When the (100) surface of RhPt3 (I4/mmm) (5.8 Å film) is calculated with r2SCAN+SOC (remark: doubtful), the average DOS within approximately ±0.2 eV of the Fermi level is 1.617 states/eV per atom.
When FeCoRhGa (F-43m, cubic) is calculated with r2SCAN meta-GGA, the plasma frequency ω_p is 5.42 eV, the rms Fermi velocity ⟨v_F²⟩^(1/2) is 8.66 ×10⁵ m/s, the product of electrical resistivity ρ and carrier mean free path λ is 15.0 ×10⁻¹⁶ Ω m² and the spin polarization of the current is 100 %.
When HfPbO4 (P-421m, tetragonal) (on the lattice of HfSnO4) is calculated with LMBJ, the calculated energy gap is 3.2 eV.
When V_O in MgHf2O5 (Cmcm, orthorhombic) (site 8f at 0 0.05 0.11, in the growth that favours it most) is calculated with r2SCAN with HSE06 band edges (remark: further charges may be stable), the formation energy in the +2 charge state with the Fermi level at the valence band maximum is -6.60 eV, the formation energy in the +1 charge state with the Fermi level at the valence band maximum is -3.04 eV, the formation energy in the 0 charge state with the Fermi level at the valence band maximum is 1.29 eV, the formation energy in the -1 charge state with the Fermi level at the valence band maximum is 7.12 eV and the formation energy in the -2 charge state with the Fermi level at the valence band maximum is 13.18 eV.
When SrGaAlS4 (P4/nbm, tetragonal) is calculated with r2SCAN meta-GGA, the conduction-band effective mass parallel to the ab plane is 0.55 mₑ and the electron effective mass along c is 0.27 mₑ.
When SrScO3 (Pm-3m, cubic) is calculated with BEEF-vdW, the average volume per atom is 14 Å³ per atom.
When SrPdAgAs2 (P4/nmm) is calculated with r2SCAN meta-GGA, the elastic constant C11 is 123 GPa, the elastic constant C12 is 53.0 GPa, the elastic constant C13 is 64.4 GPa, the elastic constant C33 is 123 GPa, the elastic constant C44 is 36.5 GPa and the elastic constant C66 is 21.6 GPa.
We ran r2SCAN+DMFT at 600 K with a fixed double counting, paramagnetic on MnCoP (Pnma, orthorhombic) (double counting: fixed, kelvin: 600) and found that its paramagnetic DMFT band gap is 0.0 eV, its maximum persistent local magnetic moment along one axis in the paramagnetic state (DMFT) is 2.44 μB and its largest instantaneous local magnetic moment along one axis from DMFT is 2.91 μB.
We ran r2SCAN+rVV10 on CsEuCl3 (Pm-3m) and found that its K_0 is 26 GPa.
We ran r2SCAN+rVV10 on Ag3TiS4 (P-43m, cubic) and found that its reflectance dip wavelength is 690 nm and its dip reflectance is 12 %.
We ran rVV10 on C20H10N2 (P-1, triclinic) and found that its average volume per atom is 10 Å³ per atom. In the lab, it shows a volume of 10.24 Å³/atom (100 K, diffraction).
We ran r2SCAN meta-GGA on K2BaOsO5 (Immm) and found that its abs(C_Q) for Ba is 80.6 MHz and its highest ν_NQR(Ba) is 40.4 MHz.
We ran HSE06 hybrid DFT on C_i in melt-quenched amorphous Si2N2O (mean over sites) (remark: this method missed its lab check in oxides; a learned potential made the glass) and found that its vertical trap level above the valence band edge for q = +2 → +1 is 3.12 eV, its E_C − E_t, vertical transition +2 → +1 is 1.65 eV, its vertical trap level above the valence band edge for q = +1 → +2 is -0.21 eV, its E_C − E_t, vertical transition +1 → +2 is 4.90 eV, its vertical trap level above the valence band edge for q = +1 → 0 is 2.78 eV and its E_C − E_t, vertical transition +1 → 0 is 1.91 eV.
We ran r2SCAN+rVV10 on C2H7N4SBr (P-1, triclinic) and found that its formation energy relative to the convex hull is 52 meV per atom, its atomization energy per atom is 4.01 eV per atom and its calculated density is 2.03 g/cm^3.
When WRu2Co (R-3m) is calculated with DFT (PBEsol), the total magnetic moment per atom is 0.5 Bohr magnetons per atom.
We ran r2SCAN meta-GGA on Y4C7 (P21/c, monoclinic) and found that its Fermi-level DOS projected onto Y 4d orbitals (per eV per Y atom) is 0.005 and its Fermi-level DOS projected onto C 2p orbitals (per eV per C atom) is 0.005.
When AuCuIn2Bi4 (P3m1, trigonal) (-0.5% biaxial strain in the (0001) plane) is calculated with DFT (PBEsol), the average DOS within approximately ±0.2 eV of the Fermi level is 0.479 states/eV per atom, the strain energy is 0.296 meV per atom and the average in-plane stress (tensile positive) is -0.310 GPa.
When a chemically disordered alloy of MgxNi1−xS (x = 0.75) (Fm-3m, cubic) is calculated with HSE06 hybrid DFT, the calculated energy gap is 2.7 eV.
When YRhPdGe2 (I-4m2, tetragonal) is calculated with r2SCAN meta-GGA (remark: metallic, and in good metals electrons carry most of the heat), the Wiedemann–Franz electronic thermal conductivity at 300 K is 22 W m⁻¹ K⁻¹, the bulk/shear modulus ratio is 2.87, the longitudinal wave speed c_L is 4.84 km/s, the transverse acoustic velocity is 2.36 km/s, the Debye velocity is 2.65 km/s, the θ_Debye is 303 K and the lower limit of lattice thermal conductivity is 0.78 W m⁻¹ K⁻¹.
When H_i in Na11Zr24N36 (Pmmm, orthorhombic) is calculated with r2SCAN meta-GGA, the H–host binding energy for a single guest atom is 1.89 eV, the V(host + one H atom) − V(host) is 1.8 Å3 and the ΔM_tot of the cell on adding one H atom is 0.00 μB.
We ran r2SCAN meta-GGA on KSnPS4 (P21/c, monoclinic) and found that its formation energy relative to the convex hull is 0.0 meV per atom, its atomization energy per atom is 3.50 eV per atom, its calculated density is 2.80 g/cm^3 and its energy of formation including the spin-orbit interaction is -0.735 eV per atom. In experiments on KSnPS4 (phase not stated), the density is 3.011 g/cm³ (single crystal, 100 K, calculated from X-ray cell).
We ran r2SCAN+rVV10 on K2PrBiS4 (P2/m) and found that its splitting of the top two valence bands is 0.40 eV.
We ran r2SCAN meta-GGA on Ba2Ag7Zn (P-4m2, tetragonal) and found that its resistivity–mean free path product along the worst axis is 36.5 ×10⁻¹⁶ Ω m².
When K2Ca(CO3)2 (R-3m) is calculated with PET-OMat, Reuss's bound at 300 K, on a structure that the potential relaxed and DFT didn't, the K_0 is 35 GPa. As measured, it has a bulk modulus of 46.9 GPa (single crystal, 295 K, single-crystal and powder synchrotron XRD in a diamond anvil cell).